{"formula": "monoclinic BaBe2Cl6", "sg": "C2", "xc": "r2SCAN+rVV10", "density [g/cm³]": 3.01, "cohesive energy [eV/atom]": 4.11}
{"formula": "monoclinic vanadium ferrite (Fe2VO4)", "sg": "P2_1", "xc": "r2SCAN+U", "density [g/cm³]": 4.89, "energy above competing phases [meV/atom]": 60}
{"formula": "monoclinic TaH3As2O9", "sg": "Cc", "xc": "r2SCAN, static, by perturbation theory", "powder's static d [pm/V]": 2.31, "static d for like polarisations in the best direction [pm/V]": 3.21}
{"formula": "CuAu-ordered Ga0.5Al0.5N", "sg": "P-4m2", "xc": "LDA", "calculated band gap [eV]": 3.02}
{"formula": "tetragonal calcium gadolinium aluminum oxide (CaGdAlO4)", "sg": "I4mm", "experiment": "CaGdAlO4 (I4/mmm): band gap = 4.5 eV (single crystal)", "xc": "r²SCAN", "calculated band gap [eV]": 3.83}
{"formula": "Mg4TeSe3", "sg": "Cm", "xc": "vdW-DF-C09", "remark": "doubtful", "hole mass (harmonic mean over directions) [m_e]": 0.579}
{"formula": "HfGeTe4", "sg": "Pmn21", "experiment": "HfGeTe4 (Cmc21): optical gap = 0.6 eV (assuming an indirect gap, at room temperature, from a Tauc plot of absorption)", "xc": "HSE", "calculated band gap [eV]": 1.02}
{"formula": "monoclinic cobaltic fluoride (CoF3)", "sg": "C2/c", "case": "double counting: following, kelvin: 600", "xc": "PBEsol+DMFT at 600 K with no U on the anions", "magnetic ions' share of the states at the poorer edge of the gap by DMFT, taken as 0 if there is no gap or a wide band sets it [%]": 75}
{"formula": "cubic RuRhAgTi", "sg": "F-43m", "xc": "MACE-MPA-0 (machine-learned potential)", "bulk modulus [GPa]": 163}
{"formula": "PbCdS2", "sg": "P3m1", "xc": "WC", "calculated smallest direct gap [eV]": 1.786}
{"formula": "hexagonal gallium monoselenide (GaSe)", "sg": "P-6m2", "case": "carriers: electrons", "xc": "PBEsol, with HSE06's band energies", "electron mobility from full matrix elements, along the best axis [cm²/(V s)]": 520, "electron mobility in the basal plane [cm²/(V s)]": 470, "electron mobility along c, where the crystal is tetragonal, trigonal or hexagonal [cm²/(V s)]": 520, "weighted electron mobility, the mobility times the density-of-states mass to the power 3/2 [cm²/(V s)]": 53, "momentum relaxation time of electrons [fs]": 65, "size of the Seebeck coefficient with 10¹⁸ electrons per cm³, by that model [μV/K]": 270}
{"formula": "cubic Ti7Ni16Si6", "sg": "Fm-3m", "xc": "r2SCAN+rVV10", "density [g/cm³]": 6.96, "energy above competing phases [meV/atom]": 37, "cohesive energy [eV/atom]": 5.56, "states at Fermi level [per eV per atom]": 0.63}
{"formula": "indium monoantimonide-I", "case": "-1% uniaxial strain along [111]", "xc": "PBE+D3", "lowest optical phonon at the zone centre (negative if imaginary) [cm⁻¹]": 171.9}
{"formula": "monoclinic TiV2Cl6", "sg": "C2/m", "xc": "r2SCAN+rVV10", "volume [Å³ per atom]": 20.9}
{"formula": "NaAlWO5", "sg": "Cc", "xc": "HSE", "calculated band gap [eV]": 4.74}
{"formula": "rock-salt sodium fluoride", "sg": "Fm-3m", "case": "at 4.5 GPa", "experiment": "NaF (Fm-3m) at ambient pressure: longitudinal speed of sound = 5.666 km/s (isotropic speed), Debye temperature = 492 K (from elastic constants at 4.2 K); NaF (cubic, Fm-3m) at ambient pressure: Poisson's ratio = 0.24 (polycrystal, 293 K), transverse speed of sound = 3.33 km/s (single crystal, 298 K)", "xc": "GGA-PBEsol", "Poisson's ratio (Hill average)": 0.270, "longitudinal speed of sound in a polycrystal [km/s]": 6.308, "transverse speed of sound in a polycrystal [km/s]": 3.539, "elastic Debye temperature [K]": 519.7}